Computed values

compound; symmetry; system; functional; remark; result; experiment
N2O (laughing gas); Pnma, no. 62; -; r2SCAN+rVV10 shifted to the HSE06 gap; -; "n∞ 1.62; electronic dielectric constant 2.63; n at 589 nm 1.65; double refraction at long wavelengths 0.751; birefringence (λ = 589 nm) 0.792; direct absorption onset at α = 1 μm⁻¹ 7.69 eV"; N2O (Pa-3): refractive index 1.424 (film, at 670 nm, 70 K, two-angle laser interferometry)
Li4TcH6; C2/c, no. 15; -; r2SCAN shifted to the HSE06 gap; -; "n∞ 2.19; electronic dielectric constant 4.78; n at 589 nm 1.90; double refraction at long wavelengths 0.227; birefringence (λ = 589 nm) 0.330; direct absorption onset at α = 1 μm⁻¹ 1.64 eV"; -
InSiO3; P-31m; temperature: 300; HSE06; -; "largest eigenvalue of the κl tensor at 300 K (HSE06 + BTE) 30.60 W m-1 K-1; κL,avg (300 K, isotopically pure, BTE, HSE06) 27.16 W m-1 K-1; Γ_4ph/Γ_total of heat-carrying modes (300 K, BTE, HSE06) 3.0 %; phonon mean free path at 50% cumulative lattice thermal conductivity at 300 K (BTE, HSE06) 328.4 nm; a-axis lattice thermal conductivity at 300 K (BTE, HSE06) 30.60 W m-1 K-1; HSE06 phonon thermal conductivity in the b direction at 300 K from Boltzmann transport theory 30.60 W m-1 K-1"; -
GeSiS4; I-4, no. 82; -; r2SCAN+rVV10; -; "mass per unit volume 2.81 g/cm³; formation energy ΔEcp relative to the most competing phases -1 meV atom⁻¹; cohesive energy (E_coh) 4.11 eV atom⁻¹"; -
KLi2Ag2NBr2; R-3m; -; r2SCAN+SOC; doubtful: it includes the strain energy of another functional's geometry; heat of formation -0.60 eV atom⁻¹; -
wurtzite-derived Mg2SbN3; Cmc2_1, no. 36; -; HSE06; -; me* 0.24 mₑ; -
Ta6CN2; P-31m, no. 162; -; r2SCAN; -; g(EF) 0.30 per eV per atom; -
NaCl-type ytterbium monotelluride; -; -; r2SCAN+rVV10; -; "mass per unit volume 8.27 g/cm³; formation energy ΔEcp relative to the most competing phases -224 meV atom⁻¹; cohesive energy (E_coh) 4.21 eV atom⁻¹; DOS(EF) 0.44 per eV per atom"; -
FeCo6Ga5; Cmmm, no. 65; -; r2SCAN; -; "main component Vzz of the EFG tensor at Fe -0.73 ×10²¹ V/m²; asymmetry parameter of the electric field gradient at Fe 0.78"; -
orthorhombic perovskite magnesium metatitanate; Pnma, no. 62; -; r2SCAN; -; compression modulus 201 GPa; MgTiO3 (R-3): bulk modulus 161 GPa (single crystal, high-pressure single-crystal X-ray diffraction)
InPtSi; Pnma, no. 62; -; LDA; -; mean density of states in a window of roughly ±0.4 eV centred on EF 0.311 states/eV per atom; -
PbZrCl6; C2/m, no. 12; -; HSE06; -; "calculated direct band gap 4.09 eV; calculated E_gap with SO coupling 3.77 eV; calculated spin-orbit-corrected direct band-gap energy 3.77 eV"; -